formula & space group & system & method & remark & result & experimental value \\
\hline
Y$_{3}$CuGeS$_{7}$ & P6$_{3}$ & - & r2SCAN & signs depend on the cell's orientation & SHG tensor component d$_{33}$ -3.56 pm/V; SHG tensor component d$_{31}$ -3.23 pm/V & - \\
Ni2RuRh5 & I4/mmm & - & r2SCAN & - & ε$_{2}$^inter(0.5 eV) 129; ε$_{2}$^inter(0.75 eV) 99; ε$_{2}$^inter(1 eV) 81; ε$_{2}$^inter(1.25 eV) 55; ε$_{2}$^inter(1.5 eV) 47; ε$_{2}$^inter(2 eV) 32 & - \\
C7H7CaNO6 & C2/c & - & r²SCAN+rVV10 & - & formation energy relative to the convex hull 149 meV per atom; atomisation energy per atom 5.18 eV per atom; crystallographic density D$_{x}$ 1.80 g cm⁻³ & - \\
K$_{2}$InPuCl$_{6}$ & P2$_{1}$/c & - & HSE06 & - & calculated minimum vertical gap between the valence and conduction bands 3.19 eV & - \\
IrIn$_{3}$(011) & Pnma & In-terminated, with Ir beneath & r2SCAN & - & workfunction 3.87 eV & - \\
Rh$_{3}$Si & I4/mcm & - & HSE06 & - & calculated E$_{gap}$ 0.00 eV & - \\
C$_{6}$H$_{4}$Cl$_{8}$N$_{2}$P$_{4}$ & P2$_{1}$/c & - & r²SCAN+rVV10 & - & mean atomic volume 18.3 Å³/atom & volume 18.60 Å³/atom (100 K, diffraction) \\
V$_{4}$SiSnC$_{2}$ & P$\bar{6}$m2 & - & PBEsol & - & electronic density of states near the Fermi level (within about 0.2 eV) 0.688 states/eV per atom; Hill shear modulus 104.3 GPa; VRH Young's modulus 264.4 GPa; elastic constant C$_{11}$ 304.9 GPa; elastic constant C$_{12}$ 124.2 GPa; elastic constant C$_{13}$ 133.2 GPa & - \\